GGA-PBEsol run on SrSi (Cmcm), on the lattice of BaSi finished: e-ph coupling constant = 0.283, electronic MFP λe (T = 300 K) = 7.777 nm
r²SCAN run on γ-TiCu (P4/nmm) finished: shear modulus μ = 67 GPa, Young modulus = 174 GPa [experiment: TiCu (amorphous): Young's modulus = 98.1 GPa]
GGA-PBE run on AlBN2 (R3m), -1% biaxial strain in the (11-20) plane finished: volume per atom = 8.3 Å³/atom
HSE run on Cs2KZn3As3 (No. 194) finished: computed E_gap = 1.17 eV
r2SCAN+D4 run on Bi2Se2S (No. 62) finished: calculated density = 7.25 g/cm3, ΔE vs. competing phases = 13 meV/atom
PBEsol+DMFT at 600 K, paramagnetic run on RbLiFeTe2 (No. 119), kelvin: 600 finished: computed energy gap of the paramagnetic state from dynamical mean-field theory = 1.6 eV, largest dynamically screened local magnetic moment along a single axis in the paramagnetic phase (DMFT) = 3.8 μ_B, largest single-axis instantaneous local moment from dynamical mean-field theory = 3.85 μ_B
GGA-PBEsol run on NpCoB4 (No. 55) finished: formation energy per atom = -0.45 eV atom⁻¹
GGA-PBEsol run on AlB2N3 (No. 119), +1.6% (001) biaxial strain finished: out-of-plane strain ε⊥ for the (001) orientation = -0.932 %
HSE run on Bi2IBr (C2/m) finished: computed minimum vertical gap between the valence and conduction bands = 1.03 eV [experiment: BiBr0.5I0.5 (alloy, C2/m): band gap = 0.1 eV (77 K, laser ARPES on cleaved)]
r2SCAN+U fit to orders, mean field run on bunsenite (NiO), transition: Néel finished: MFA antiferromagnetic transition temperature T_N by energy-mapping analysis = 456 K
LDA run on SrRhH7 (No. 160) finished: magnetic moment = 0.00 Bohr magnetons per atom
HSE06+D3 run on ordered LaI1.5Cl1.5 (No. 174) finished: computed E_gap = 3.79 eV
GGA-PBEsol run on zinc-blende BP (No. 216), pressurized to 20 GPa finished: volume per atom = 10.5 Å³/atom [experiment: BP (F-43m) at ambient pressure: volume = 11.77 Å³/atom (diffraction)]
GGA-PBEsol run on AlB2-type YB2 (No. 191) finished: wavenumber of the lowest-lying optical phonon at the Brillouin zone centre (negative if imaginary) = 356.4 cm-1, 300 K lattice-scattering resistivity in the basal plane = 12.16 μΩ cm, c-axis electron-phonon resistivity at 300 K = 14.89 μΩ cm, e-ph coupling constant = 0.380, electronic MFP λe (T = 300 K) = 10.04 nm [experiment: resistivity = 39 μΩ cm (single crystal, in the basal plane, 293 K), resistivity = 39 μΩ cm (300 K)]
r²SCAN run on AlHfC2 (No. 187) finished: N(E) within ~0.2 eV of EF = 0.610 states/eV per atom, average Fermi velocity = 4.127 10⁵ m/s
WC run on LiBaF3 (No. 221), +3% strain along the [001] axis, no transverse cell relaxation finished: strain energy per atom = 4.024 meV/atom, uniaxial stress σ (positive in tension) = 3.829 GPa